Simulation summary

At the MACE-MPA-0 (machine-learned potential) level, In4O5Te in C2/m, no. 12 (remark: without LO-TO splitting) shows an ω_max(Γ) of 654 cm⁻¹.
According to r²SCAN, MnAu2 in I4/mmm (remark: without LO-TO splitting) has an ω_max(Γ) of 177 cm⁻¹.
At the MACE-MPA-0 (machine-learned potential) level, InRbSe in Cmcm, no. 63 (-1% uniaxial strain along [010]) (remark: without LO-TO splitting) shows an ω_max(Γ) of 163 cm⁻¹.
At the PBEsol+U level, CoAs2O6 in P-31m (remark: without LO-TO splitting) shows an ω_max(Γ) of 710 cm⁻¹.
According to r²SCAN, SiO2 in P21/c (-1.6% biaxial strain in the (001) plane) (remark: without LO-TO splitting) has an ω_max(Γ) of 1213 cm⁻¹. Measurements on unstrained SiO2 (P42/mnm) find a highest zone-centre phonon of 966.2 cm⁻¹ (Raman).
At the r²SCAN level, AuFe4Nb in F-43m, no. 216 (on the lattice of ZrFe4Au) (remark: without LO-TO splitting) shows an ω_max(Γ) of 376 cm⁻¹.
According to PET-OMAD-S (machine-learned potential), PbSnSTe in P21/m (remark: without LO-TO splitting) has an ω_max(Γ) of 160 cm⁻¹.
At the r²SCAN level, Cu2BiF8 in I422, no. 97 (remark: has imaginary modes; without LO-TO splitting) shows an ω_max(Γ) of 549 cm⁻¹.
According to r²SCAN, Bi6Ga5In in P3m1, no. 156 (remark: without LO-TO splitting) has an ω_max(Γ) of 186 cm⁻¹.
At the r²SCAN level, Ga2In3N5 in I-4m2, no. 119 (remark: without LO-TO splitting) shows an ω_max(Γ) of 647 cm⁻¹.
At the vdW-DF2 level, HgTe in F-43m (remark: without LO-TO splitting) shows an ω_max(Γ) of 82 cm⁻¹. Experimentally, HgTe (zinc blende, F-43m) has a highest zone-centre phonon of 116 cm⁻¹ (film, 1.5 K, resonant Raman scattering).
At the GGA-PBEsol level, InZnAgMn in P4mm, no. 99 (-2.25% uniaxial strain along [110]) (remark: doubtful: it relaxed to a cell whose proportions differ from the given one's by over 8%; without LO-TO splitting) shows an ω_max(Γ) of 223 cm⁻¹.
At the r²SCAN level, KBPO4F in Cc, no. 9 (remark: without LO-TO splitting) shows an ω_max(Γ) of 1293 cm⁻¹.
At the r2SCAN+rVV10 level, CsTmCdTe3 in Cmcm (remark: without LO-TO splitting) shows an ω_max(Γ) of 172 cm⁻¹.
According to r2SCAN+rVV10, HgAg2GeTe2S2 in Fmm2, no. 42 (remark: has imaginary modes; without LO-TO splitting) has an ω_max(Γ) of 340 cm⁻¹.
At the MACE-MPA-0 (machine-learned potential) level, Ir3Ca2Si in R-3m, no. 166 (remark: without LO-TO splitting) shows an ω_max(Γ) of 246 cm⁻¹.
According to PBE0, BiLiF4 in I41/a, no. 88 (remark: without LO-TO splitting) has an ω_max(Γ) of 421 cm⁻¹.
According to PET-OMat-S (machine-learned potential), Al2Cu2PtIrHf2 in P-4m2, no. 115 (remark: without LO-TO splitting) has an ω_max(Γ) of 272 cm⁻¹.
At the DFT-LDA level, ZrMnCoGe in F-43m (remark: without LO-TO splitting) shows an ω_max(Γ) of 251 cm⁻¹.
At the GGA-PBEsol level, OsSrF6 in R-3, no. 148 (remark: without LO-TO splitting) shows an ω_max(Γ) of 622 cm⁻¹.
At the r²SCAN level, Li3H2F in P-3m1, no. 164 (remark: without LO-TO splitting) shows an ω_max(Γ) of 1144 cm⁻¹.
At the GGA-PBEsol level, MnAlSn in I4mm (remark: without LO-TO splitting) shows an ω_max(Γ) of 368 cm⁻¹.
According to PET-MAD-S 1.6 (machine-learned potential), InAl2GaAsBi3 in Pm, no. 6 (at 2 GPa) (remark: without LO-TO splitting) has an ω_max(Γ) of 327 cm⁻¹.
At the GGA-PBEsol level, TaRhBa2O6 in Fm-3m, no. 225 (remark: without LO-TO splitting) shows an ω_max(Γ) of 802 cm⁻¹.
According to r²SCAN, InNaRb2F6 in I4/m, no. 87 (+3.6% biaxial strain in the (110) plane) (remark: without LO-TO splitting) has an ω_max(Γ) of 501 cm⁻¹.
At the PET-OMAD-S (machine-learned potential) level, MoNb5C3N3 in P3m1, no. 156 (remark: without LO-TO splitting) shows an ω_max(Γ) of 743 cm⁻¹.
At the r²SCAN level, Sm3Sb5O12 in I-43m, no. 217 (remark: without LO-TO splitting) shows an ω_max(Γ) of 684 cm⁻¹.
According to r²SCAN, laurite (RuS2) (remark: without LO-TO splitting) has an ω_max(Γ) of 430 cm⁻¹.
At the r²SCAN level, Mg2In2O5 in R3m (+1.5% uniaxial strain along [0001]) (remark: without LO-TO splitting) shows an ω_max(Γ) of 693 cm⁻¹.
According to r²SCAN, Sn3In2S7 in P21/m, no. 11 (remark: without LO-TO splitting) has an ω_max(Γ) of 320 cm⁻¹.
At the PET-OMat-S (machine-learned potential) level, Pb2TiHf3 in Fmm2, no. 42 (remark: without LO-TO splitting) shows an ω_max(Γ) of 234 cm⁻¹.
At the MACE-MPA-0 (machine-learned potential) level, Ti5LuHfSc in Amm2, no. 38 (remark: without LO-TO splitting) shows an ω_max(Γ) of 203 cm⁻¹.